Calculated properties

rhombohedral KLiOs2O6 [R3] | r2SCAN | V/N: 13.4 Å3/atom
cubic Li2CuGe [F-43m] | PBEsol | V/N: 12.7 Å3/atom
Li3Sb [Fm-3m] | r2SCAN | V/N: 17.4 Å3/atom [experimental value: volume = 17.75 Å³/atom (diffraction)]
rhombohedral HgZnS2 [R3m] | Stillinger-Weber (force field) | V/N: 22.3 Å3/atom
tetragonal InAlN2 [I-42d] | PET-OMAD-S (machine-learned potential) | V/N: 12.7 Å3/atom
tetragonal RbAgZn [P4/nmm] | PBE | V/N: 32.6 Å3/atom
monoclinic OsSbS [P2_1/c] | r2SCAN | V/N: 18.7 Å3/atom
monoclinic La2CuTiO6 [P2/m] | r²SCAN+U | V/N: 12.2 Å3/atom
monoclinic In(OH)2F [Cc] | r²SCAN+rVV10 | V/N: 9.8 Å3/atom
tetragonal ThNTe [I4/mmm], treated as non-magnetic | r²SCAN+rVV10 | V/N: 24.8 Å3/atom
CuRh2Se4 [Fd-3m] | r2SCAN | V/N: 19.5 Å3/atom
tetragonal SrPd3P [P4/nmm] | r2SCAN | V/N: 18.6 Å3/atom
rhombohedral ScCrI6 [R3] | r²SCAN+rVV10 | V/N: 36.1 Å3/atom
cubic Ti2RuAl [Fm-3m] | PET-OMat-S (machine-learned potential) | V/N: 15.4 Å3/atom
rhombohedral MgZnSe2 [R-3m] | PW91 | V/N: 20.2 Å3/atom
hexagonal NaPd3Te2 [P6/mmm] | r²SCAN+rVV10 | V/N: 22.0 Å3/atom
ScReB4 [Cmmm] | r2SCAN | V/N: 9.6 Å3/atom
tetragonal KLiSe [P4/nmm] | PBEsol | V/N: 23.8 Å3/atom [experimental value: volume = 24.62 Å³/atom (diffraction)]
orthorhombic Sr2GaGe [Amm2] | r2SCAN | V/N: 29.9 Å3/atom
rhombohedral RhCuH2 [R-3m] | r2SCAN | V/N: 8.5 Å3/atom
cotunnite SrF2 | r2SCAN | V/N: 14.7 Å3/atom [experimental value: SrF2 (Fm-3m): volume = 15.54 Å³/atom (diffraction)]
cubic LiI [Fm-3m] | LDA | V/N: 24.4 Å3/atom [experimental value: volume = 27.00 Å³/atom (diffraction)]
tetragonal ZnMnSe2 [P-4m2] | r2SCAN | V/N: 23.8 Å3/atom
cubic Ba8HfSn7O24 [Pm-3m] | r2SCAN | V/N: 14.2 Å3/atom